Simulation summary

When Sr2CuRuO6 (Cm) is calculated with DFT-r2SCAN, the ΔEf is -1.9 eV per atom.

We ran r2SCAN+U on MgNi2O5 (P-1) and found that its calculated energy band gap is 1.3 eV.

When cubic BAs is calculated with GW (G0W0 from PBEsol), the calculated Eg^dir is 4.112 eV. When it is measured, the smallest direct gap is 4.12 eV (298 K, ellipsometry).

When graphite (C) (P63/mmc) (at 8 GPa) is calculated with optB88-vdW, the V/N is 8 Å^3/atom. Experiment gives C (P63/mmc) at ambient pressure a volume of 8.82 Å³/atom (diffraction).

When As1 B2 Sb1 (R3m) is calculated with DFT (LDA), the calculated Eg^dir is 1.695 eV.

We ran PET-OMat-S (machine-learned potential) on Au1 Bi1 Cu1 In1 (P3m1) and found that its GH is 18.08 GPa, its Hill-averaged Young's modulus is 49.92 GPa, its elastic stiffness constant C11 is 88.52 GPa, its elastic stiffness constant C12 is 66.02 GPa, its elastic stiffness constant C13 is 53.47 GPa and its elastic stiffness constant C33 is 105.0 GPa.

When Br3 Cs1 Pd1 (Ibam) is calculated with r2SCAN+rVV10, the density is 4.68 g/cm³, the signed distance to the hull of all other phases (positive above) is 48 meV per atom and the cohesive energy Ec is 3.00 eV per atom.

When CoPtO2 delafossite is calculated with DFT-r2SCAN, the minimum over directions of the r2SCAN phonon-limited resistivity ρ at room temperature is 2.53 micro-ohm cm.

When Cr1 Cu2 In1 S4 (Pm) is calculated with DFT-r2SCAN, the density is 4.93 g/cm³, the signed distance to the hull of all other phases (positive above) is 78 meV per atom and the cohesive energy Ec is 3.82 eV per atom.

When C1 Nb1 (P-6m2) (in the unit cell of NbN) is calculated with DFT-r2SCAN, the lowest optical-branch frequency at the BZ center (negative for an imaginary mode) is 536.9 cm^-1.

When Ge1 Mg1 O2 (R-3m) (in the unit cell of MgGeN2) is calculated with DFT-r2SCAN, the average nearest-neighbour interatomic distance is 2.058 Å and the mean O-site bond distance (CN = 6) is 2.117 Å.

We ran DFT-r2SCAN on C1 O4 Zr1 (Amm2) and found that its high-frequency dielectric constant is 4.34.

We ran PBEsol on SiO2: α-quartz with 2 C, 1 N and 1 H added, and 2 Si removed, structure f66bf9 and found that its relative energy (starting structure = 0) is -0.19 eV.

When ZnCu (Pmma) (on the lattice of AlCu) is calculated with DFT-PBE, the N(E) within ~0.2 eV of EF is 0.297 states/eV per atom.

When H3 Li1 Pb1 (Pm-3m) (in the unit cell of LiBaH3) is calculated with LAK, the calculated Eg^dir is 2.197 eV.

When Be1 Cd1 Te3 Zn1 (P3m1) is calculated with DFT (LDA), the calculated energy band gap is 1.2 eV.

We ran evGW0 on In1 O6 Ta1 Ti1 (P42) and found that its calculated energy band gap is 4.4 eV.

When La1 O8 Sc1 Ta2 (C2) is calculated with MACE-MPA-0 (machine-learned potential), the ΔEf is -3.3 eV per atom.

When Au1 F1 Sr1 (P4/nmm) is calculated with DFT-HSE06, the calculated energy band gap is 1.0 eV.

We ran MACE-MPA-0 (machine-learned potential) on Ge2 La1 Mg2 (P-3m1) and found that its lowest optical-branch frequency at the BZ center (negative for an imaginary mode) is 84.07 cm^-1.

When Hf1 Mg4 Mn2 O8 (I4/mmm) is calculated with r2SCAN+U, the density is 5.15 g/cm³ and the signed distance to the hull of all other phases (positive above) is 122 meV per atom.

When Fe1 O6 Pb2 Ta1 (C2) is calculated with r2SCAN+U, the V/N is 14 Å^3/atom.

We ran DFT-r2SCAN on CeYCo6B4 (P6/mmm) and found that its shear modulus of elasticity is 135 GPa and its modulus of elasticity in tension is 335 GPa.

We ran DFT-r2SCAN on As1 Se4 Tl3 (I-43m) and found that its density is 6.73 g/cm³, its signed distance to the hull of all other phases (positive above) is 37 meV per atom and its cohesive energy Ec is 2.72 eV per atom.

We ran DFT-PBE on AgLaOS (P4/nmm) and found that its density is 6.43 g/cm³, its signed distance to the hull of all other phases (positive above) is 5 meV per atom and its cohesive energy Ec is 5.23 eV per atom. As measured, AgLaOS (P4/nmm) has a density of 6.3 g/cm³ (directly measured, not from X-ray cell, measured density).

We ran SCAN on Pb2SnS2Se (P-3m1) (remark: doubtful: it includes the strain energy of another functional's geometry) and found that its ΔEf is -0.5 eV per atom.

When YOCl (R-3m) is calculated with r2SCAN+D4, the exfoliation energy (E_exf) is 9.8 meV/Å^2.

We ran DFT-PBEsol on Al1 In1 N1 Sb1 (R3m) and found that its ρλ along the c-axis is 56.91 10⁻¹⁶ Ω m².

We ran linear response in PBEsol on RaSr3 (Pm-3m) and found that its dimensionless e-ph coupling constant is 0.15.

We ran DFT-HSE06 on Bi2 Cl1 Lu1 O4 (P4/mmm) and found that its ΔEf is -2.0 eV per atom.

We ran DFT-r2SCAN on Mo1 Na2 O4 (Cmcm) (in the unit cell of Na2CrO4) and found that its harmonic mean of the directional hole effective masses is 1.780 m_0.

We ran Boltzmann equation in PET-MAD, on a structure that the potential relaxed and DFT didn't on Al1 B1 O6 Sc2 (P21/m) (temperature: 300) and found that its κC/(κP + κC) at room temperature (phonon BTE, ML potential) is 3 %, its 4-phonon scattering normalised by total scattering for heat-transporting modes at room temperature (phonon Boltzmann equation, MLFF) is 4 % and its Λ at κ_cum/κL = 0.5 (MLP-based phonon BTE, 300 K) is 32.3 nm.